Calculated properties

Compound, Symmetry, Functional, Remark, Compression modulus [GPa], experiment
ordered Mg0.5Cd0.5Se, I-42d, MACE-MPA-0 (machine-learned potential), -, 42, -
suredaite (PbSnS3), -, r2SCAN+rVV10, -, 37, -
Ba1 N3 W1, C2/m, r2SCAN meta-GGA, -, 114, -
Al4 Ni1 Ru3, Im-3m, r2SCAN meta-GGA, -, 211, -
As1 Pt2, P6_3/mmc, r2SCAN meta-GGA, -, 188, -
La4 Mg1, I4/m, r2SCAN meta-GGA, -, 28, -
Hg3 Y1, P6_3/mmc, r2SCAN meta-GGA, -, 70, -
Al3 Co2 Pd1 Zr3, P-62m, MACE-MPA-0 (machine-learned potential), -, 138, -
Fe6 Ge3 Sc2, P-62m, r2SCAN meta-GGA, -, 112, -
AlB2-type TaB2, P6/mmm, vdW-DF2, -, 271, "bulk modulus 336.3 GPa (AlB2-type hexagonal, powder, equation of state from high-pressure X-ray diffraction)"
Ge7 In1 Zr4, Pmm2, r2SCAN meta-GGA, -, 114, -
α-nitrate of potash, -, r2SCAN+rVV10, -, 23, -
UPdGe, P-62m, SevenNet-0 (machine-learned potential), -, 104, -
Y4GeAs2S, P2/m, r2SCAN meta-GGA, -, 80, -
Ag1 Co3 Ru2, P4/mmm, HSE06 hybrid DFT, doubtful: it relaxed to a cell whose proportions differ from the given one's by over 8%, 151, -
Al4 Ir5 Mo1, P4/mmm, PET-MAD-S 1.6 (machine-learned potential), -, 220, -
Ag1 Co1 O6 Y2, R-3, PET-OMat-S (machine-learned potential), -, 100, -
Ge2 Hf1 Si6 Ti2 Zr1, C2, DFT (PBEsol), -, 141, -
CoMnN2, P-4m2, DFT (PBEsol), -, 284, -
SrSnS3, Pnma, r2SCAN meta-GGA, -, 56, -
HfTi2MoN4, P2/m, PET-OMat-S (machine-learned potential), -, 268, -
Co1 O7 P2, P-1, r2SCAN+U, -, 28, -
Ti3Ir2Ga3, P-62m, r2SCAN meta-GGA, -, 163, -
C3 Mo2 Ta2, R-3m, r2SCAN meta-GGA, -, 298, -